Simulation summary

zinc-blende InP, Si interstitial (Siᵢ), under the most favorable growth conditions for the defect | r2SCAN+rVV10 with HSE06 band edges | defect formation enthalpy with the Fermi energy at midgap: 2.91 eV
La₂Ir₃ZnGe₄ (P-4m2) | r2SCAN meta-GGA | intensity reflection coefficient at 450 nm: 40 % | intensity reflection coefficient at 550 nm: 46 % | intensity reflection coefficient at 633 nm: 50 % | intensity reflection coefficient at 650 nm: 52 %
Co₂Ni₈Zn (C2/m), (100) surface plane, 18.2 Å thin film | HSE06 hybrid DFT (remark: doubtful: it includes the strain energy of another functional's geometry) | surface energy per unit area: 1.7 J m-2
Cu6ZnIn (Pmm2) | r2SCAN meta-GGA | atomic volume: 13 Å3/atom
ZrAl₃(101)/BeS(110) junction | r2SCAN+rVV10 | shortest nearest-neighbour distance across the interface: 2.38 Å | interface dipole: -0.399 eV
monoclinic HfO₂ (P2₁/c), [100], [010] shear strain component = +1.5% | GGA-PBEsol | lowest ω_opt(Γ) (< 0 if imaginary): 115.0 cm⁻¹ | one-third of the trace of the high-frequency dielectric tensor: 4.949 | polarization-averaged long-wavelength refractive index: 2.225; vs measured: HfO2 (monoclinic, P21/c): refractive index = 2.01 (film, at 550 nm, spectroscopic ellipsometry); unstrained HfO2 (phase not stated): electronic permittivity = 4 (from refractive index squared)
Ba₃ErNp₂O₉ (Cm) | r2SCAN meta-GGA | conduction-band density-of-states effective mass: 15 mₑ | N_c at room temperature: 1.4e+21 per cm³ | energy separation to the next conduction band of the same spin: 0.01 eV | effective mass of holes: 40 mₑ | hole DOS effective mass: 12 mₑ | effective DOS N_v (T = 300 K): 1.1e+21 per cm³
YbB4 (P4/mbm) | r2SCAN meta-GGA | logarithmic volume derivative of the magnetic moment: -1.00 | hydrostatic bulk modulus: 163 GPa